Computed values

LiTlTeO3 in R3m by hybrid DFT (HSE06) -> calculated E_g (direct) 4.01 eV
KMgI3 in P63/m, no. 176 by r²SCAN+rVV10 -> calculated E_g (direct) 3.94 eV
Na2AgLaO3 in P4/mmm by r²SCAN+rVV10 -> calculated E_g (direct) 2.08 eV
Ba3Se4I2 in C2/c by hybrid DFT (HSE06) -> calculated E_g (direct) 2.71 eV
LiUOsO6 in R3 by r²SCAN+U -> calculated E_g (direct) 0.96 eV
Lu3NS3 in P63/m, no. 176 by hybrid DFT (HSE06) -> calculated E_g (direct) 3.02 eV
Zn4Si2O7(OH)2·H2O in Imm2, no. 44 by hybrid DFT (HSE06) -> calculated E_g (direct) 5.49 eV
rutile-type ZrO2 in P42/mnm, no. 136 by DFT (r2SCAN) -> calculated E_g (direct) 4.13 eV; vs expt.: ZrO2 (monoclinic, P21/c): smallest direct gap = 5.3 eV (electron energy loss spectroscopy)
Na2LiNi3O6 in P-1, no. 2 by r²SCAN+U -> calculated E_g (direct) 0.84 eV
Lu2MgSe4 in R-3m, no. 166 by HSE06+D3 -> calculated E_g (direct) 3.44 eV, density 6.88 g/cm^3, decomposition energy ΔE_d (compound minus competing phases) 67 meV/atom
MgAl2Te2Br2 in P3m1, no. 156 by hybrid DFT (HSE06) -> calculated E_g (direct) 3.18 eV
(H3O)Cl3·H2O in Pc, no. 7 by r²SCAN+D4 -> calculated E_g (direct) 3.50 eV
Mg3Si2O5(OH)4 in P31m, no. 157 by r²SCAN+rVV10 -> calculated E_g (direct) 4.98 eV
Bi4CdTe7 in P-3m1, no. 164 by r²SCAN+rVV10 -> calculated E_g (direct) 0.73 eV
BaYAgO3 in C2/m, no. 12 by hybrid DFT (HSE06) -> calculated E_g (direct) 2.11 eV
alpha-BiB3O6 in C2, no. 5 by hybrid DFT (HSE06) -> calculated E_g (direct) 5.81 eV, calculated band gap including spin-orbit coupling 4.94 eV, density 4.73 g/cm^3, decomposition energy ΔE_d (compound minus competing phases) -3 meV/atom; vs expt.: band gap = 4.55 eV (single crystal), density = 5.033 g/cm³ (α, single crystal)
CNBr in Pmmn, no. 59 by HSE06+D3 -> calculated E_g (direct) 6.48 eV, density 2.63 g/cm^3; vs expt.: density = 2.01 g/cm³ (291 K)
LuAgS2 in R3m, no. 160 by DFT (r2SCAN) -> calculated E_g (direct) 2.50 eV
B2PS in P-3m1, no. 164 by hybrid DFT (HSE06) -> calculated E_g (direct) 3.21 eV, density 2.55 g/cm^3, decomposition energy ΔE_d (compound minus competing phases) 82 meV/atom
Rb2PdI6 in Fm-3m, no. 225 by HSEsol -> calculated E_g (direct) 0.53 eV, density 4.98 g/cm^3, decomposition energy ΔE_d (compound minus competing phases) 19 meV/atom
NaHg2ScO4 in P2/m by hybrid DFT (HSE06) -> calculated E_g (direct) 3.82 eV
Cu3CoO6 in R-3, no. 148 by r²SCAN+U -> calculated E_g (direct) 0.95 eV
SrGaGeH in P3m1 by hybrid DFT (HSE06) -> calculated E_g (direct) 1.39 eV
Ga5Te6Cl3 in Pm by r²SCAN+rVV10 -> calculated E_g (direct) 0.59 eV